Computed values

When the neutral Mg<sub>Sn</sub> defect (site 2 of 4) in MgLa<sub>2</sub>Sn<sub>9</sub> (P4/mmm) (supercell size: 24 atoms) is calculated with HSE06, the electronic DOS in a window of about ±0.4 eV centered on the Fermi energy is 0.444 states/eV per atom.
When Tl<sub>2</sub>Ba<sub>3</sub>SrCu<sub>2</sub>HgO<sub>10</sub> (I4mm) is calculated with r2SCAN+U, the energy above the convex hull is 11 meV atom⁻¹, the density is 7.34 g/cm^3 and the ΔH<sub>f</sub> (incl. SOC) is -1.764 eV per atom.
We ran r2SCAN+U on Ba<sub>3</sub>Mn<sub>2</sub>ScO<sub>9</sub> (P6<sub>3</sub>/mmc) (absolute temperature 300 K) and found that its a-axis lattice thermal conductivity is 3.7 W/(m·K), its lattice thermal conductivity along [010] is 3.7 W/(m·K) and its κ<sub>lat</sub> (c axis) is 4.2 W/(m·K).
When rutile-type MnF<sub>2</sub> is calculated with HSE06, the shear modulus (isotropic average) is 30.7 GPa, the polycrystalline Young's modulus E is 82.7 GPa, the effective isotropic Poisson ratio is 0.348, the second-order elastic constant C<sub>11</sub> is 104 GPa, the second-order elastic constant C<sub>12</sub> is 81.5 GPa and the second-order elastic constant C<sub>13</sub> is 72.5 GPa. Experimentally, MnF2 (P42/mnm) has a shear modulus of 29.99 GPa (rutile, 293 K, Hill average of single-crystal constants, pulse ultrasonic), a Poisson's ratio of 0.346 (rutile, 298 K, Hill average from single-crystal elastic constants, ultrasonic pulse), a C11 of 103 GPa (rutile, single crystal, ultrasonic light diffraction), a C12 of 79.7 GPa (295 K, average of earlier room-temperature measurements) and a C13 of 70.9 GPa (295 K, average of earlier room-temperature measurements).
When MgO(100) [Fm-3m] on top of Ca<sub>4</sub>P<sub>2</sub>O(001) [I4/mmm] is calculated with r2SCAN+rVV10, the work of interfacial separation is 0.669 J/m^2, the shortest nearest-neighbour distance across the interface is 2.44 angstrom and the interfacial dipole shift is -0.670 eV.
We ran SOGGA on SrPdPt<sub>2</sub>O<sub>6</sub> (Cmmm) and found that its heat of formation is -1.08 eV per atom.
We ran r²SCAN on Sc5InAl4 (P4/mmm) and found that its unscreened intraband plasma energy is 3.01 eV, its unscreened plasma energy (minimum over polarisation directions) is 2.16 eV, its energy of the lowest-lying plasmon is 14.07 eV, its −ε<sub>1</sub>/ε<sub>2</sub> at 633 nm is 0.10, its solar absorptance of an opaque sample is 43 % and its visible transmittance T<sub>vis</sub> at a film thickness of 10 nm is 19 %.
We ran r²SCAN on ZrAu<sub>6</sub>Al (C2/m) and found that its minimum Au–Al interatomic distance is 2.68 angstrom and its minimum Zr–Au interatomic distance is 2.83 angstrom.
We ran r²SCAN on LiSrSbS<sub>3</sub> (P2<sub>1</sub>/c) (absolute temperature 300 K) and found that its lattice thermal conductivity κ<sub>L</sub> of an individual 100 nm crystallite along the a axis is 1.3 W/(m·K), its κ<sub>L</sub> along b in a single 100 nm grain is 1.0 W/(m·K) and its intragranular κ<sub>lat</sub> along the c axis (grain size 100 nm) is 0.97 W/(m·K).
When SnVSbO<sub>6</sub> (P-31c) is calculated with r2SCAN+U, the bandgap pressure coefficient α<sub>P</sub> is 32.1 meV/GPa, the calculated volume deformation potential of the band gap a<sub>V</sub> is -6.53 eV, the calculated logarithmic volume derivative of the minimum direct bandgap is -6.54 eV, the d ln μ/d ln V of the magnetic moment μ is 0.09 and the bulk modulus (K) is 203 GPa.
We ran r²SCAN on CrB-type NbB and found that its pressure shift rate of the highest-frequency vibrational mode is 3.9 cm-1/GPa, its mode gamma of the highest-energy phonon is 1.77, its minimum of −∂ln ω<sub>i</sub>/∂ln V over modes with ω<sub>i</sub> ≥ 50 cm-1 is 1.33 and its elastic bulk modulus is 272 GPa.
We ran r²SCAN on Cu<sub>10</sub>Fe<sub>2</sub>Sb<sub>4</sub>S<sub>13</sub> (I-42m) and found that its m<sub>n</sub>* parallel to the (001) plane is 2.0 mₑ and its electron mass parallel to the c-axis is 1.9 mₑ.
When Sr<sub>3</sub>TaN<sub>3</sub> (P6<sub>3</sub>/m) is calculated with r²SCAN, the conduction-band density-of-states effective mass is 3.7 mₑ, the effective density of states in the conduction band at room temperature is 1.8e+20 cm⁻³, the spacing of the two lowest CBs is 0.00 eV, the m<sub>h</sub> is 1.3 mₑ, the m<sub>h</sub>* (DOS) is 9.3 mₑ and the effective density of states in the valence band at room temperature is 7.1e+20 cm⁻³.
When MnPSe<sub>4</sub> (C2/m) (absolute temperature 300 K) is calculated with r2SCAN+rVV10, the phonon frequency below which 50% of the heat is carried for a grain size of 100 nm is 69 cm⁻¹ and the phonon frequency below which 90% of the heat is carried for a grain size of 100 nm is 146 cm⁻¹.
When KBr·H2O (Pmma) is calculated with r2SCAN+rVV10, the electric field gradient V<sub>zz</sub> at Br is -3.11 ×10²¹ V/m², the asymmetry parameter of the electric field gradient at Br is 0.12, the magnitude of C<sub>Q</sub>(Br) is 23.2 MHz and the highest-frequency Br NQR line is 11.6 MHz.
When Rh2PdB2 (Cc) is calculated with r²SCAN, the interband imaginary permittivity ε″ at 3 eV is 13 and the interband imaginary permittivity ε″ at 5 eV is 11.
We ran HSE06 on La<sub>3</sub>AuS<sub>6</sub> (P-1) and found that its calculated direct gap E<sub>g</sub>^dir is 1.83 eV, its calculated fundamental gap including spin–orbit effects is 1.73 eV and its calculated min. direct gap (incl. SOC) is 1.86 eV.
We ran r2SCAN+rVV10 on Au(001) on BN(0001) (layered boron nitride structure) (remark: this method failed its lab check) and found that its work of separation (WoS) is 0.51 J/m^2, its W<sub>adh</sub> (upper limit 2 × metal surface energy) is 0.51 J/m^2 and its equilibrium contact angle is 129 degrees. Measurements on Au on BN (cubic) find a work of adhesion of 0.189 J/m² (polycrystal, liquid metal, high pressure high temperature contact, from solidified droplets, wetting angle).
When SrAl<sub>2</sub>Si<sub>2</sub> (P-3m1) is calculated with r2SCAN+SOC (remark: The undoped crystal's own electrons and holes change the coefficient by 10 μV/K or more up to 10²⁰ per cm³ at 300 K, up to 10²⁰ at 600 K and up to 10²¹ at 900 K, and the second set's often at heavier doping and lower temperature too. Those values, of which some even have their sign reversed, hang on the overlap, and on giving electrons and holes the same relaxation time. r2SCAN can close a real gap. HSE06 gives these bands no gap), the a-axis electrical conductivity per relaxation time σ/τ of the undoped material at room temperature is 35 ×10¹⁸ per Ω m s, the a-axis electrical conductivity per relaxation time σ/τ of the undoped material at 600 K is 41 ×10¹⁸ per Ω m s, the a-axis electrical conductivity per relaxation time σ/τ of the undoped material at 900 K is 50 ×10¹⁸ per Ω m s, the σ<sub>cc</sub>/τ at zero doping and T = 300 K is 10 ×10¹⁸ per Ω m s, the σ<sub>cc</sub>/τ at zero doping and T = 600 K is 13 ×10¹⁸ per Ω m s and the σ<sub>cc</sub>/τ at zero doping and T = 900 K is 16 ×10¹⁸ per Ω m s.
We ran LDA on RbKSe<sub>5</sub> (Cm) and found that its m<sub>e</sub>* is 0.55 mₑ.
We ran r²SCAN on BeCuGaSe<sub>3</sub> (Cc) ((001) plane strained biaxially by +1%, remaining dimensions unchanged) and found that its calculated lowest direct band-gap energy E<sub>dir</sub> is 1.202 eV.
We ran MS-PBEl on Pr<sub>2</sub>Zr<sub>2</sub>O<sub>5</sub>S<sub>2</sub> (I4/mmm) (ε<sub>biax</sub> = +3% in the (001) plane) and found that its cell volume per atom is 18.3 A^3/atom.
When Nb on W's site in W2O3(PO4)2 (Pnma) (site 4c at 0.2 0.25 0.6) is calculated with r2SCAN with HSE06 band edges, the zero-phonon line (ZPL) for electron capture at q = 0 is 2.45 eV, the Franck–Condon relaxation energy on electron trapping by the 0 charge state is 1.57 eV, the avg. phonon energy (e⁻ capture at q = 0) is 79 meV, the lower bound on the Huang–Rhys factor S for electron capture in charge state 0 is 19.9 and the classical electron capture barrier for charge state 0 is 0.12 eV.
We ran r2SCAN+rVV10 on SiO<sub>2</sub>(10-10) [P3<sub>2</sub>21] on top of BeTe(110) [F-43m] and found that its shortest nearest-neighbour distance across the interface is 1.46 angstrom.